Simulation summary

At the r²SCAN level, Sn4Pt3NiSr2 (No. 115) shows a total DOS at the Fermi energy calculated with SOC of 0.46 per eV per atom.

According to r²SCAN, CoMo4Ta5 (No. 123) has a density ρ of 13.8 g/cm^3.

According to HSE06, a vacancy of O next to a vacancy of Si in α-quartz SiO2 (P3221) (remark: v_O–v_Si(-2) may not be converged) has a net magnetic moment of the defect with charge -2 of 0 μB.

At the r²SCAN level, FeZr2Si (No. 38) shows an E_form of -0.52 eV per atom.

According to r²SCAN, the (0001) surface plane of Zr2N2Te (No. 194) has a surface formation energy of 0.69 J/m^2.

At the HSE06 level, platinum impurity on the Ti site at the C49 TiSi2(010)/Si0.5Ge0.5(001) interface (1.62×10¹⁴ per cm²) (remark: another sort of site lies lower; an idealized interface; the same calculation in r2SCAN failed its lab check) shows an energy on the Ge site in the first atomic layer of Si0.5Ge0.5 relative to the main interface site of -0.52 eV, a substitutional impurity energy on the Ti site in the second atomic layer of C49-TiSi2, relative to the main interface site of 0.00 eV and a relative substitution energy, Ti site, C49-TiSi2 bulk, vs. main interface site of 2.16 eV.

At the r²SCAN level, Ir5AuS8 (No. 216) shows a one-dimensional r.m.s. amplitude of vibration of gold atoms at 298 K of 0.105 Å, a one-dimensional r.m.s. amplitude of vibration of iridium atoms at 298 K of 0.071 Å and a one-dimensional r.m.s. amplitude of vibration of sulfur atoms at 298 K of 0.077 Å.

According to r²SCAN with HSE06 band edges, V_Pt in SnPtCa2O6 (No. 14) (remark: further charges may be stable) has a (+2/0) transition level above the valence band of 0.26 eV, a (+2/0) transition level below the conduction band of 2.49 eV, a (0/-3) transition level above the valence band of 0.84 eV, a (0/-3) transition level below the conduction band of 1.92 eV, a (-3/-4) transition level above the valence band of 1.14 eV and a (-3/-4) transition level below the conduction band of 1.62 eV.

At the r²SCAN level, LuLaO2 (No. 166) shows a bulk modulus K of 130 GPa.

At the r²SCANh, of the electrons alone, at long wavelengths level, TiGeO3 (R-3) shows a linear birefringence of 0.330 and an index of refraction (n) of 2.213.

According to r²SCAN, CaZn2Si2O7·H2O (No. 41) has a C11 of 149 GPa, a C12 of 63.8 GPa, a C13 of 76.1 GPa, a C22 of 159 GPa, a C23 of 81.6 GPa and a C33 of 170 GPa.

According to r²SCAN, B substituting for Si in MgCu2SiS4 (Pmn21) (1 in 4) has a substitution energy of 1.36 eV.

According to r²SCAN, TiHg2Cu3 (P-3m1) has a lowest optical-branch frequency at the BZ center (negative for an imaginary mode) of 52.44 cm^-1.

According to r²SCAN, the (10-10) surface plane of Al4Ti8CN3 (No. 164) (terminated by 2 Al (out of Ti4Al2), with 4 Ti (out of Ti4Al2) and CN3 beneath) has a perpendicular relaxation of the outermost aluminum atoms away from the slab's central plane of -0.26 Å.

At the r²SCAN level, Hg3K6O (No. 12) (at 2 GPa) shows a lowest optical-branch frequency at the BZ center (negative for an imaginary mode) of 16.16 cm^-1.

According to HSE06, the (110) surface of Rh2NiGe (Fm-3m) (6.2 Å film) has an E_vac − EF of 4.49 eV.

According to r²SCAN, CeCsF5 (No. 71) has an average volume per atom of 27.3 Å3/atom. Experiment gives CeCsF5 (P21/c) a volume of 17.29 Å³/atom (295 K, diffraction).

According to r²SCAN, ordered Mg2Ge0.5Si0.5 (No. 65) has an E_form of -0.06 eV per atom.

At the r²SCAN level, YSc2In (I-4m2) shows an average volume per atom of 25.2 Å3/atom.

At the HSE06 level, Cs2SiClBr5 (I4mm) shows a lowest optical-branch frequency at the BZ center (negative for an imaginary mode) of 32.59 cm^-1.

According to r²SCAN, Sn2PtLa (No. 63) has a bare intraband plasma frequency ħω_p of 3.44 eV, a minimum principal-axis bare plasma energy ħω_p,min of 2.69 eV, a lowest plasmon excitation energy of 13.33 eV, an opaque-surface solar absorptance α_sol of 48 %, a fraction of daylight transmitted by a 10-nm-thick film of 24 % and a bandwidth of hyperbolic dispersion of 0.00 eV.

According to r²SCAN + spin-orbit coupling, K2TcCl6 (potassium hexachlorotechnetate) (No. 225) has a magneto-crystalline anisotropy energy E_MCA of 0.024 meV per magnetic atom.

According to r²SCAN+D3(BJ), C2N4O4S3 (No. 15) (-3% biaxial strain in the (001) plane) has an average volume per atom of 14.3 Å3/atom. Experimentally, unstrained C2N4O4S3 (C2/c) has a volume of 15.61 Å³/atom (293 K, diffraction).

At the HSE06 + spin-orbit coupling level, CB electrons in Y4Te3Se2S2 (No. 12) shows a peak τ-scaled power factor σS²/τ at room temperature under the constraint abs(S) ≥ 100 μV K⁻¹ of 27 ×10¹⁰ W/(m K² s).

At the PBEsol+DMFT at 600 K, paramagnetic level, Nb2La2O7 (No. 227) (double counting: following, bands: pbesol, kelvin: 600) shows a charge gap of the paramagnetic DMFT solution of 0.0 eV, a largest persistent on-site moment along one axis in the paramagnetic DMFT solution of 0.80 μB and a largest single-axis instantaneous local moment from dynamical mean-field theory of 1.48 μB.

At the LDA level, InGa3PSb3 (Cm) shows an E_form of 0.04 eV per atom.

At the r²SCAN level, GaPdZrLi (No. 216) shows a m*_DOS (electrons) of 3.1 m0, a conduction band effective density of states Nc at room temperature of 1.4e+20 cm⁻³, a gap to the next-higher conduction band of 0.95 eV, a mh* of 0.72 m0, a valence band DOS mass of 3.9 m0 and an effective density of states for holes at room temperature of 1.9e+20 cm⁻³.

At the HSE06 level, the Ca_Ga–Al_Ga pair in wurtzite gallium nitride (No. 186) shows a (+1/0) donor level above the valence band of 0.05 eV, a donor ionization energy (+1/0) of 3.15 eV, an acceptor ionization energy (0/-1) of 0.48 eV and a (0/-1) acceptor level below the conduction band of 2.72 eV.

According to r²SCAN+rVV10, MnGe2Te4 (No. 166) has an exfoliation energy of 21.27 meV/Å².

At the r²SCAN level, Ga2RhSc (No. 63) shows a rigidity modulus of 31.9 GPa, a modulus of elasticity in tension of 88.3 GPa, a Poisson's ratio of 0.38, a density ρ of 7.22 g/cm^3, a bulk modulus of elasticity of 123 GPa and a universal anisotropy index (5G_V/GR + KV/KR − 6) of 5.9.

According to r²SCAN + spin-orbit coupling, holes in HgCu2GeSeS3 (No. 8) (remark: The undoped crystal's own electrons and holes change the coefficient by 10 μV/K or more up to 10¹⁸ per cm³ at 300 K, up to 10¹⁹ at 600 K and up to 10²⁰ at 900 K, and the second set's often at heavier doping and lower temperature too. Those values, of which some even have their sign reversed, hang on the gap, and on giving electrons and holes the same relaxation time. r2SCAN usually makes a gap too narrow. HSE06 gives these bands a gap of 0.95 eV) has a 300 K Seebeck coefficient when doped to 1e+18 carriers per cubic centimeter of 515 μV/K, a 300 K Seebeck coefficient when doped to 1e+19 carriers per cubic centimeter of 369 μV/K, a 300 K Seebeck coefficient when doped to 1e+20 carriers per cubic centimeter of 198 μV/K and a 300 K Seebeck coefficient when doped to 1e+21 carriers per cubic centimeter of 71 μV/K.

According to r²SCAN, V2FeRu (P4/mmm) has a magnetisation μ0M of 0.27 T and a P(EF) of 12 %.